Computed values

formula & symmetry & system & functional & remark & result & measured \\
\hline
hexagonal rhenium diboride & - & at 16 GPa & PBEsol & - & phonon-limited basal-plane resistivity at 300 K 10.21 uOhm cm; phonon-limited resistivity along the c axis at 300 K 2.366 uOhm cm; e-ph coupling constant 0.208; 300 K electron mean free path 20.81 nm & - \\
hexagonal ordered Zr$_{0.5}$Hf$_{0.5}$C & P-6m2, #187 & - & PBEsol & - & phonon-limited basal-plane resistivity at 300 K 14.28 uOhm cm; phonon-limited resistivity along the c axis at 300 K 10.50 uOhm cm; e-ph coupling constant 0.222; 300 K electron mean free path 19.16 nm & - \\
hcp rhenium & - & - & PBEsol & - & phonon-limited basal-plane resistivity at 300 K 14.05 uOhm cm; phonon-limited resistivity along the c axis at 300 K 9.928 uOhm cm; e-ph coupling constant 0.676; 300 K electron mean free path 5.585 nm & resistivity 17.5 μΩ cm (single crystal, in the basal plane, 275 K), resistivity 17.63 μΩ cm (hcp, single crystal, along c, 300 K), electron–phonon coupling constant 0.46 (by McMillan's formula, McMillan formula from Tc and Debye temperature) \\
cubic titanium carbide & - & -0.5% uniaxial strain along [111] & r2SCAN & - & phonon-limited basal-plane resistivity at 300 K 11.79 uOhm cm; phonon-limited resistivity along the c axis at 300 K 11.42 uOhm cm; e-ph coupling constant 0.205; 300 K electron mean free path 23.27 nm & unstrained TiC (Fm-3m): resistivity 52 μΩ cm, resistivity 70 μΩ cm (ceramic, 293 K) \\
Pd & Fm-3m & +1.5% biaxial strain in the (001) plane & PBEsol & - & phonon-limited basal-plane resistivity at 300 K 8.274 uOhm cm; phonon-limited resistivity along the c axis at 300 K 8.728 uOhm cm; e-ph coupling constant 0.358; 300 K electron mean free path 7.303 nm & unstrained Pd (fcc, Fm-3m): resistivity 10.5 μΩ cm (273 K, conductivity), resistivity 10.5 μΩ cm (295 K) \\
hexagonal tantalum diboride & - & - & r2SCAN & - & phonon-limited basal-plane resistivity at 300 K 11.69 uOhm cm; phonon-limited resistivity along the c axis at 300 K 11.72 uOhm cm; e-ph coupling constant 1.116; 300 K electron mean free path 5.579 nm & resistivity 14 μΩ cm (295 K, handbook value), resistivity 33 μΩ cm (AlB2 type) \\
hexagonal BaAu$_{5}$ & P6/mmm, #191 & - & PBEsol & - & phonon-limited basal-plane resistivity at 300 K 37.09 uOhm cm; phonon-limited resistivity along the c axis at 300 K 12.64 uOhm cm; e-ph coupling constant 0.461; 300 K electron mean free path 6.896 nm & - \\
tetragonal TiTaB$_{2}$ & P4/mmm, #123 & on the lattice of TiTaC2 & PBEsol & - & phonon-limited basal-plane resistivity at 300 K 4.593 uOhm cm; phonon-limited resistivity along the c axis at 300 K 4.323 uOhm cm; e-ph coupling constant 0.247; 300 K electron mean free path 20.69 nm & - \\
fcc Ca & Fm-3m & +1% biaxial strain in the (111) plane & r2SCAN & - & phonon-limited basal-plane resistivity at 300 K 5.772 uOhm cm; 300 K electron mean free path 25.43 nm & unstrained Ca (Fm-3m): resistivity 3.42 μΩ cm (298 K) \\
δ-Pd$_{2}$Al$_{3}$ & - & - & PBEsol & - & phonon-limited basal-plane resistivity at 300 K 5.855 uOhm cm; phonon-limited resistivity along the c axis at 300 K 7.851 uOhm cm; e-ph coupling constant 0.195; 300 K electron mean free path 24.23 nm & - \\
delta′-niobium nitride & P6$_{3}$/mmc, #194 & - & r2SCAN & - & phonon-limited basal-plane resistivity at 300 K 19.67 uOhm cm; phonon-limited resistivity along the c axis at 300 K 15.70 uOhm cm; e-ph coupling constant 0.184; 300 K electron mean free path 15.45 nm & NbN (Fm-3m): electron–phonon coupling constant 0.906 (by McMillan's formula); NbN (phase not stated): resistivity 78 μΩ cm, resistivity 58 μΩ cm \\
trigonal Pt$_{2}$Ga$_{3}$ & P-3m1, #164 & on the lattice of Ni2Ga3 & PBEsol & - & phonon-limited basal-plane resistivity at 300 K 6.806 uOhm cm; phonon-limited resistivity along the c axis at 300 K 12.89 uOhm cm; e-ph coupling constant 0.256; 300 K electron mean free path 18.97 nm & - \\
hexagonal IrAg & P-6m2, #187 & on the lattice of IrCu & r2SCAN & doubtful & phonon-limited basal-plane resistivity at 300 K 13.39 uOhm cm; e-ph coupling constant 0.403 & - \\
tetragonal ruthenium dioxide & P4$_{2}$/mnm, #136 & - & PBEsol & - & phonon-limited basal-plane resistivity at 300 K 39.17 uOhm cm; phonon-limited resistivity along the c axis at 300 K 40.55 uOhm cm; e-ph coupling constant 0.929; 300 K electron mean free path 4.366 nm & resistivity 40 μΩ cm (298 K), resistivity 36 μΩ cm (along c, 295 K, AC four-probe) \\
rock salt zirconium nitride & Fm-3m, #225 & +2.4% biaxial strain in the (001) plane & PBEsol & - & phonon-limited basal-plane resistivity at 300 K 15.47 uOhm cm; phonon-limited resistivity along the c axis at 300 K 11.18 uOhm cm; e-ph coupling constant 0.784; 300 K electron mean free path 5.106 nm & unstrained ZrN (Fm-3m): electron–phonon coupling constant 0.6266 (by McMillan's formula); unstrained ZrN (cubic, Fm-3m): resistivity 20 μΩ cm (293 K), resistivity 21.1 μΩ cm \\
hexagonal Ti$_{2}$Ga & P6$_{3}$/mmc, #194 & -4.5% biaxial strain in the (0001) plane & r2SCAN & - & phonon-limited basal-plane resistivity at 300 K 62.08 uOhm cm; phonon-limited resistivity along the c axis at 300 K 38.88 uOhm cm; e-ph coupling constant 0.479; 300 K electron mean free path 2.818 nm & - \\